Q: What does DD-r2SCANH give for Si_O in tetragonal rutile O2Sn (1 of 16 replaced)?
A: The theoretical max. energy gap near EF is 1.857 eV and the theoretical energy gap between occupied and unoccupied states is 1.724 eV.
Experiment gives O2Sn (P42/mnm) a band gap of 3.5 eV (n-type electrode).

Task: estimate the GW (G0W0@PBE) result for Se_O (site 2 of 2) in orthorhombic GaLaO3 [Pnma] (1 of 24 replaced) (remark: doubtful: the cells may differ in a second way, such as a distortion that only some of them made, so their differences needn't come from the stated change).
Answer: theoretical max. energy gap near EF 4.238 eV and theoretical energy gap between occupied and unoccupied states 4.238 eV
Experiment gives undoped GaLaO3 (Pnma) a band gap of 4.4 eV.

Q: What does rVV10 give for Al_Ga in beta-GaS (1 of 16 replaced)?
A: The theoretical max. energy gap near EF is 1.133 eV and the theoretical energy gap between occupied and unoccupied states is 1.133 eV.
In experiments on undoped GaS (P63/mmc), the band gap is 2.5 eV.

Q: What does B1WC give for Na substituting for Ca in Ca2SnO4 [Pbam] (1 in 8)?
A: The theoretical max. energy gap near EF is 3.480 eV, the net magnetic moment of the simulation cell (spin only) is 1 μ_B and the max. atomic spin moment ms is 0.236 μ_B.
In the lab, undoped Ca2SnO4 (Pbam) shows a band gap of 5.05 eV.